Computed values

When CdNi2TeO6 (space group R3) is calculated with a Pourbaix diagram (r2SCAN+U, with tabulated energies of ions and oxides), the maximum fraction of atoms other than O and H dissolved or released as gas at pH 14 between 0.6 and 1.5 V is 50 % and the volume of O-bearing solid corrosion products normalised to the parent volume where the parent is least stable in the 0.6 to 1.5 V window at pH 14 is 0.8.